Br4 Cs1 H1 (No. 12) by r2SCAN meta-GGA => formation energy -0.82 eV/atom
Mn2Ir (Pnma) by r2SCAN meta-GGA => calculated band gap 0.00 eV
zirconium platinum germanide (ZrPtGe) (No. 189) by r2SCAN meta-GGA => density 11.54 g/cm³, energy above competing phases 111 meV/atom, cohesive energy 6.10 eV/atom, states at Fermi level 0.38 per eV per atom
O2 Si1 (No. 15), uniaxially strained by -1.6% along [001] by non-SCC DFTB (tight binding) => energy relative to the unstrained cell 0.419 meV/atom, uniaxial stress, positive in tension -0.595 GPa
Os<sub>8</sub>IrCu intermetallic (No. 160) by DFT (PBE) => volume 14.2 Å³/atom
α-Zr<sub>2</sub>N<sub>2</sub>S, +3% equibiaxial strain in (0001), other strain components zero by DFT (PBEsol) => mean distance to the nearest neighbour 2.283 Å, shortest distance from S to its first shell of neighbours 2.860 Å, longest distance from S to its first shell of neighbours 3.158 Å
alpha-HfNBr by r2SCAN+D4 => lowest optical vibration at Γ 56 cm⁻¹, highest vibration at Γ, with the longitudinal shift 698 cm⁻¹
CeTl intermetallic (No. 123) by r2SCAN meta-GGA => formation energy -0.43 eV/atom
IrCuAl<sub>4</sub> intermetallic (No. 97), Ir-site Ru, site fraction 1/4 by MACE-MPA-0 (machine-learned potential) => substitution energy 0.46 eV
YSc<sub>2</sub>Fe<sub>6</sub> intermetallic (No. 141) by r2SCAN meta-GGA => density 6.21 g/cm³, energy above competing phases 31 meV/atom, cohesive energy 4.55 eV/atom, states at Fermi level 0.91 per eV per atom
RhTeI (Pmmn) by r2SCAN+rVV10 => magnetic moment 0.00 μB/atom
magnesium cadmium telluride (MgCd<sub>2</sub>Te<sub>3</sub>) (No. 119) by PET-OMAD-S (machine-learned potential) => shear modulus (Hill average) 11.86 GPa, Young's modulus (Hill average) 32.25 GPa, elastic constant C11 58.36 GPa, elastic constant C12 23.47 GPa, elastic constant C13 33.54 GPa, elastic constant C33 47.23 GPa
thorium nickel silicide (ThNiSi) (No. 109) by r2SCAN+rVV10 => magnetic moment 0.00 μB/atom
nickel manganese oxide (Ni<sub>3</sub>Mn<sub>4</sub>O<sub>8</sub>) (No. 166) by r2SCAN+U => formation energy -1.68 eV/atom
sodium iron oxide (Na<sub>2</sub>FeO<sub>4</sub>) (No. 63), -1.6% biaxial strain parallel to (001) by PET-OMat-S (machine-learned potential) => energy relative to the unstrained cell 1.615 meV/atom, mean in-plane stress, positive in tension -1.119 GPa
S3 Se1 W2 (No. 6), two-dimensional crystal, thickness of 2 layers by rev-vdW-DF2 => cleavage energy 0.38 J/m2
Cl2 O5 Sc2 Sr3 (No. 139) by r2SCAN meta-GGA => density 4.19 g/cm³, energy above competing phases -2 meV/atom, cohesive energy 5.89 eV/atom
TlInS2-III (P63/mmc) by DFT-LDA => volume 22.9 Å³/atom [experiment: volume 23.63 Å³/atom (diffraction)]
titanium manganese silicide (Ti<sub>2</sub>Mn<sub>3</sub>Si) (No. 194) by r2SCAN meta-GGA => bulk modulus 112 GPa
PbIF (Pnma) by r2SCAN+rVV10 => lowest optical vibration at Γ 34 cm⁻¹, highest vibration at Γ, with the longitudinal shift 330 cm⁻¹, mean frequency of the polar vibrations 61 cm⁻¹
titanium tantalum vanadium carbide (TiTaVC<sub>2</sub>) (No. 160) by DFT (PBE) => volume 11.7 Å³/atom
LaPd<sub>5</sub> intermetallic (No. 191) by linear response in PBEsol => electron-phonon coupling λ 0.56
PaPtCd intermetallic (No. 189) by r2SCAN, from the Fermi surface => mean plasma frequency 2.30 eV
lithium palladium copper hydride (LiPdCuH<sub>2</sub>) (No. 160) by r2SCAN meta-GGA => volume 9.6 Å³/atom